First-principles data

According to HSE06, lanthanum indium oxide (R3c) has a theoretical VBM–CBM gap of 4.4 eV.

According to HSE06 with spin-orbit coupling, BaHfN2 (P4/nmm) has a theoretical VBM–CBM gap of 2.2 eV. In experiments on it, the band gap is 2.17 eV (polycrystal, optical absorption edge).

At the QSGW level, Ba3O(CO4) (C2/c) shows a theoretical VBM–CBM gap of 7.3 eV.

According to PBE+SOC, beta-trimagnesium diarsenide has a theoretical VBM–CBM gap of 0.9 eV. In experiments on Mg3As2 (cubic, Ia-3), the band gap is 2.6 eV.

At the PBE level, lutetium orthotantalate (I-4m2) shows a theoretical VBM–CBM gap of 2.6 eV.

According to HSE06, Fe2NiBe4Si2 (Fddd) has a theoretical VBM–CBM gap of 0.9 eV.

At the PBE level, HfWN (P3m1) shows a theoretical VBM–CBM gap of 0.0 eV.

At the DD-r²SCANH with spin-orbit coupling level, silver tetrafluoroaurate (I4/mcm) shows a theoretical VBM–CBM gap of 3.5 eV.